Compound, Symmetry, System, measured, Functional, Volume per atom [Å³/atom]
KAu4In4 intermetallic, I4/m, -, -, DFT-r2SCAN, 26.2
potassium sodium selenide KNaSe3, Cmc2_1, -, -, DFT-PBE, 29.4
rock-salt MgS, Fm-3m, -, volume 17.61 Å³/atom (diffraction), DFT-PBEsol, 17.4
purple plague (AuAl2), Fm-3m, -, volume 18.00 Å³/atom (diffraction), PET-OMAD-S (machine-learned potential), 18.0
barium nitride Ba2N3, P-1, -, -, DFT (LDA), 21.4
thallium strontium bromide TlSrBr3, Pnma, -, -, DFT-r2SCAN, 34.2
scandium rhodium hydride ScRh3H4, Pm-3m, -, -, DFT-r2SCAN, 8.4
AcAsO4, I4_1/a, -, -, DFT-r2SCAN, 14.3
InBN2, P-4m2, "(001) biaxial strain, ε = -0.5%", -, DFT-PBE, 10.2
berndtite (SnS2), P-3m1, "(0001) biaxial strain, ε = +1%", -, optB86b-vdW, 23.2
Ba2AsCl, R-3m, -, -, DFT-r2SCAN, 36.7
lithium lead sulfide Li2Pb2S3, C2/c, -, -, r²SCAN+rVV10, 23.3
pyrite-type ZnS2, -, -, -, DFT-r2SCAN, 17.5
wolframite-type ZnMoO4, -, -, ZnMoO4 (P-1): volume 14.27 Å³/atom (diffraction), r²SCAN+rVV10, 10.8
uranium cobalt nickel boride UCoNi2B2, Cmmm, -, -, DFT-r2SCAN, 11.0
Tl2ZrTeO6, Fm-3m, -, -, DFT-r2SCAN, 13.6